Simulation summary

Q: What does DFT-r2SCAN give for BaScV2O8 in P-3m1, #164?
A: The E_above_hull is 123 meV per atom, the cohesive energy of the solid is 6.02 eV atom⁻¹, the Fermi-level density of states is 0.46 per eV per atom, the unrenormalised electronic heat capacity coefficient is 13.0 mJ/(mol K²) and the density is 3.45 g/cm^3.

Q: What does DFT-r2SCAN give for Pd4Au2Zn3 in C2/m, #12?
A: The E_above_hull is 60 meV per atom, the cohesive energy of the solid is 3.46 eV atom⁻¹, the Fermi-level density of states is 0.32 per eV per atom, the unrenormalised electronic heat capacity coefficient is 6.75 mJ/(mol K²), the density is 12.57 g/cm^3 and the formation energy E_f calculated with spin–orbit coupling (SOC) is -0.390 eV atom⁻¹.

Q: What does r2SCAN+U+rVV10 give for Na2MoBr6 in R-3?
A: The CV at 50 K is 101.7 J/(mol K), the CV at 100 K is 170.1 J/(mol K), the CV at 200 K is 207.9 J/(mol K), the CV at 298 K is 216.9 J/(mol K), the CV at 600 K is 222.3 J/(mol K) and the CV at 1000 K is 224.1 J/(mol K).

Task: estimate the PBEsol+DMFT result for CaVIrGe2 in I-4m2, #119.
Answer: electronic specific heat coefficient Cel/T 27.625 mJ/(mol K²)

Q: What does DFT-r2SCAN give for La2Cu3AlGe4 in P-4m2, #115?
A: The E_above_hull is 12 meV per atom, the cohesive energy of the solid is 4.45 eV atom⁻¹, the Fermi-level density of states is 0.17 per eV per atom, the unrenormalised electronic heat capacity coefficient is 3.9 mJ/(mol K²) and the density is 7.02 g/cm^3.

Task: estimate the DFT-r2SCAN result for triclinic CaSi2O5.
Answer: CV at 50 K 8.8 J/(mol K), CV at 100 K 36.8 J/(mol K), CV at 200 K 91.2 J/(mol K), CV at 298 K 126.4 J/(mol K), CV at 600 K 172.8 J/(mol K) and CV at 1000 K 188.8 J/(mol K)

Q: What does DFT-r2SCAN give for Sr3Zn2Al4 in P-6m2, #187?
A: The E_above_hull is 46 meV per atom, the cohesive energy of the solid is 2.77 eV atom⁻¹, the Fermi-level density of states is 0.51 per eV per atom, the unrenormalised electronic heat capacity coefficient is 10.80 mJ/(mol K²) and the density is 3.51 g/cm^3.

Task: estimate the DFT-r2SCAN result for Y2ScHfN4 in P2/m, #10.
Answer: E_above_hull 20 meV per atom, cohesive energy of the solid 6.75 eV atom⁻¹, Fermi-level density of states 0.14 per eV per atom, unrenormalised electronic heat capacity coefficient 2.72 mJ/(mol K²), density 7.36 g/cm^3 and formation energy E_f calculated with spin–orbit coupling (SOC) -2.028 eV atom⁻¹

Q: What does DFT-r2SCAN give for BaAu2Zn2 in P4/nmm?
A: The E_above_hull is 14 meV per atom, the cohesive energy of the solid is 2.91 eV atom⁻¹, the Fermi-level density of states is 0.39 per eV per atom, the unrenormalised electronic heat capacity coefficient is 4.65 mJ/(mol K²), the density is 9.69 g/cm^3 and the formation energy E_f calculated with spin–orbit coupling (SOC) is -0.551 eV atom⁻¹.

Q: What does r2SCAN+U give for columbite nickel(II) niobate (NiNb2O6)?
A: The vibrational entropy at 50 K is 6.3 J/(mol K), the vibrational entropy at 100 K is 31.5 J/(mol K), the vibrational entropy at 200 K is 98.1 J/(mol K), the vibrational entropy at 298 K is 158.4 J/(mol K), the vibrational entropy at 600 K is 290.7 J/(mol K) and the vibrational entropy at 1000 K is 399.6 J/(mol K).

Q: What does DFT-r2SCAN give for MgAgAuIn in F-43m, #216?
A: The E_above_hull is 48 meV per atom, the cohesive energy of the solid is 2.90 eV atom⁻¹, the Fermi-level density of states is 0.22 per eV per atom, the unrenormalised electronic heat capacity coefficient is 2.04 mJ/(mol K²), the density is 9.92 g/cm^3 and the formation energy E_f calculated with spin–orbit coupling (SOC) is -0.311 eV atom⁻¹.

Q: What does DFT-r2SCAN give for SrAlSn3 in C2/m, #12?
A: The E_above_hull is 134 meV per atom, the cohesive energy of the solid is 3.26 eV atom⁻¹, the Fermi-level density of states is 0.37 per eV per atom, the unrenormalised electronic heat capacity coefficient is 4.30 mJ/(mol K²), the density is 5.55 g/cm^3 and the formation energy E_f calculated with spin–orbit coupling (SOC) is -0.228 eV atom⁻¹.

Q: What does DFT-r2SCAN give for La6IrO12 in R-3, #148?
A: The vibrational entropy at 50 K is 38 J/(mol K), the vibrational entropy at 100 K is 127 J/(mol K), the vibrational entropy at 200 K is 310 J/(mol K), the vibrational entropy at 298 K is 456 J/(mol K), the vibrational entropy at 600 K is 756 J/(mol K) and the vibrational entropy at 1000 K is 992 J/(mol K).

Q: What does DFT-r2SCAN give for KYCu2As2 in P-3m1, #164?
A: The E_above_hull is 0.0 meV per atom, the cohesive energy of the solid is 3.89 eV atom⁻¹, the Fermi-level density of states is 0.15 per eV per atom, the unrenormalised electronic heat capacity coefficient is 2.22 mJ/(mol K²) and the density is 5.16 g/cm^3.

Task: estimate the DFT-r2SCAN result for Y2CuAuGe2 in P3m1.
Answer: E_above_hull 17 meV per atom, cohesive energy of the solid 4.71 eV atom⁻¹, Fermi-level density of states 0.14 per eV per atom, unrenormalised electronic heat capacity coefficient 2.04 mJ/(mol K²), density 8.10 g/cm^3 and formation energy E_f calculated with spin–orbit coupling (SOC) -0.838 eV atom⁻¹

Task: estimate the PBEsol+DMFT result for the (110) surface plane of Ni5Cu in P4/mmm, #123 (3.5 Å slab).
Answer: electronic specific heat coefficient Cel/T 167.70 mJ/(mol K²)

Task: estimate the DFT-r2SCAN result for CaCuAs in P6_3/mmc, #194.
Answer: lowest q = 0 optical phonon frequency ν_opt (minus sign if imaginary) 86.65 cm⁻¹, direction-averaged CLTE at room temperature 13.75 ppm/°C, Grüneisen coefficient at a temperature of 300 K 1.384, heat capacity at constant pressure (300 K) 72.42 J/(mol K) and absolute entropy at 298.15 K 102.96 J/(mol K)

Q: What does PBEsol+DMFT give for ZnCu4NiSe8 in R3m, #160?
A: The electronic specific heat coefficient Cel/T is 27.72 mJ/(mol K²).

Task: estimate the PBEsol+DMFT result for TaWNbC3 in P3m1, #156.
Answer: electronic specific heat coefficient Cel/T 5.952 mJ/(mol K²)

Q: What does DFT-r2SCAN give for NbVAu in P-1, #2?
A: The E_above_hull is 87 meV per atom, the cohesive energy of the solid is 4.92 eV atom⁻¹, the Fermi-level density of states is 0.76 per eV per atom, the unrenormalised electronic heat capacity coefficient is 5.40 mJ/(mol K²), the density is 11.53 g/cm^3 and the formation energy E_f calculated with spin–orbit coupling (SOC) is -0.097 eV atom⁻¹.

Q: What does r2SCAN+rVV10 give for Sc(IO3)3 (scandium(III) iodate) in R-3, #148?
A: The CV at 50 K is 53 J/(mol K), the CV at 100 K is 120 J/(mol K), the CV at 200 K is 202 J/(mol K), the CV at 298 K is 247 J/(mol K), the CV at 600 K is 298 J/(mol K) and the CV at 1000 K is 315 J/(mol K).

Task: estimate the DFT-r2SCAN result for type-II clathrate germanium (Ge) in Fd-3m, #227.
Answer: volume V at room temperature 26.26 A^3/atom, density ρ at room temperature 4.59 g/cm^3, static bulk modulus 62 GPa, inverse compressibility at 0 K 61 GPa, inverse compressibility at room temperature 60 GPa and isobaric heat capacity at room temperature 23.2 J/(mol K)
When Ge (P43212) is measured, the volume is 20.45 Å³/atom (diffraction). When Ge (diamond structure, Fd-3m) is measured, the bulk modulus is 77 GPa (single crystal). When Ge (diamond, Fd-3m) is measured, the heat capacity is 23.4 J/(mol K) (298 K). When Ge (phase not stated) is measured, the density is 5.33 g/cm³ (77 K).

Task: estimate the self-consistent phonons (a learned potential corrected by r2SCAN+rVV10, on DFT's structure as the potential relaxed it when warm) result for ternary skutterudite Ge3Ir2Se3 in R-3 (temperature: 300).
Answer: SCPH vibrational entropy S_vib at room temperature (r2SCAN-corrected potential) 244.8 J/(mol K), minimum T with no imaginary phonon modes (SCPH + r²SCAN-corrected MLIP) 0.0 K and SCPH anharmonicity σ at room temperature excluding zero-point fluctuations (interatomic potential corrected to the r2SCAN level) 0.15

Q: What does PBEsol+DMFT give for Zr3CrAl2C2 in P3m1?
A: The electronic specific heat coefficient Cel/T is 19.344 mJ/(mol K²).